Calculated properties

| Crystal | Space group | lab value | Functional | Remark | Theoretical band gap [eV] |
|---|---|---|---|---|---|
| LaYbSe2S | Cmc21 | - | HSE | doubtful: two programs disagree under PBEsol; 4f levels left out | 1.3 |
| rubidium manganese indium bromide Rb3MnIn3Br8 | R-3m | - | r²SCAN+U+rVV10 | - | 2.9 |
| potassium protactinium bromide K3PaBr6 | P2_1/c | - | HSE | - | 1.7 |
| HgGaPaO5 | C2/c | - | HSE | - | 3.7 |
| yttrium iridium boride YIrB4 | Cmmm | - | r²SCAN | - | 0.0 |
| tantalum rhodium gold antimonide Ta12RhAuSb2 | Pmm2 | - | LAK | - | 0.0 |
| aluminum tin oxide Al2SnO5 | Cmcm | - | TASK | - | 5.2 |
| TeO3 | R-3c | band gap = 3.25 eV (VF3-type rhombohedral (phase I, beta-TeO3), powder) | HSE | - | 2.9 |